Computed values

CrB-type vanadium monoboride
functional: r²SCAN
cell volume per atom: 9.0 Å3/atom
lab value: volume = 9.16 Å³/atom (295 K, diffraction)

Ag1 Al1 Ga1 Rb1 S4 (space group No. 15)
functional: r2SCANh
cell volume per atom: 24.1 Å3/atom

C6 Cr1 Si4 W1 (space group No. 156), biaxially strained by +1.6% in the (0001) plane
functional: r²SCAN
cell volume per atom: 11.2 Å3/atom

Ba5 In4 S7 Te4 (space group No. 44)
functional: optB88-vdW
cell volume per atom: 32.0 Å3/atom
lab value: volume = 31.43 Å³/atom (293 K, diffraction)

ZrAgAl (space group P-6m2)
functional: r²SCAN
cell volume per atom: 18.6 Å3/atom

Hf1 O6 V2 (space group No. 60)
functional: r2SCAN+U
cell volume per atom: 10.1 Å3/atom

La3 O7 Tc1 (space group No. 63)
functional: r²SCAN
cell volume per atom: 14.6 Å3/atom

Ag1 Ru1 (space group No. 123)
functional: LDA
cell volume per atom: 14.6 Å3/atom

ordered NiGe0.25Si0.75 (space group No. 11)
functional: r²SCAN
cell volume per atom: 12.2 Å3/atom

C1 Ge1 Si6 (space group No. 160), +2.4% [1-100] uniaxial strain
functional: BEEF-vdW
cell volume per atom: 18.7 Å3/atom

Li2 Ni5 O10 (space group No. 12)
functional: r2SCAN+U
cell volume per atom: 9.8 Å3/atom

Ba2 Mn1 S6 Ta1 (space group No. 225)
functional: r²SCAN
cell volume per atom: 22.9 Å3/atom

Cu2V0.5As1.5O7 (space group C2/c), random alloy
functional: r²SCAN
cell volume per atom: 12.8 Å3/atom

Mo1 N3 Ti2 Zr6 (space group No. 12)
functional: PBEsol
cell volume per atom: 16.4 Å3/atom

Cd2HgSSe2 (space group P-3m1)
functional: r²SCAN
cell volume per atom: 22.4 Å3/atom

Mn7FeO10Cl3 (space group Fm-3m)
functional: r2SCAN+U
cell volume per atom: 13.5 Å3/atom

Ga1 Hf1 Pt6 (space group No. 123)
functional: PET-OMat-S (machine-learned potential)
cell volume per atom: 15.9 Å3/atom

nickel diselenide (space group No. 166)
functional: LDA
cell volume per atom: 18.8 Å3/atom
lab value: NiSe2 (Pa-3): volume = 17.67 Å³/atom (diffraction)

Hf2 S1 Se5 Ti1 (space group No. 156)
functional: HSE06+D3(BJ)
cell volume per atom: 22.0 Å3/atom

Al1 Ir2 Mo1 (space group No. 123)
functional: PET-OMAD-S (machine-learned potential)
cell volume per atom: 14.0 Å3/atom

S3 Sc1 Y1 (space group No. 62)
functional: r²SCAN
cell volume per atom: 21.3 Å3/atom

Cd1 Hg2 S4 Zn1 (space group No. 8)
functional: PET-OMat-S (machine-learned potential)
cell volume per atom: 24.9 Å3/atom

Al2 Au1 Y1 Zn1 (space group No. 107)
functional: PET-MAD-S 1.6 (machine-learned potential)
cell volume per atom: 19.0 Å3/atom

Au1 Zn1 (space group No. 187)
functional: r²SCAN
cell volume per atom: 18.3 Å3/atom
lab value: Au1 Zn1 (Pm-3m): volume = 15.58 Å³/atom (diffraction)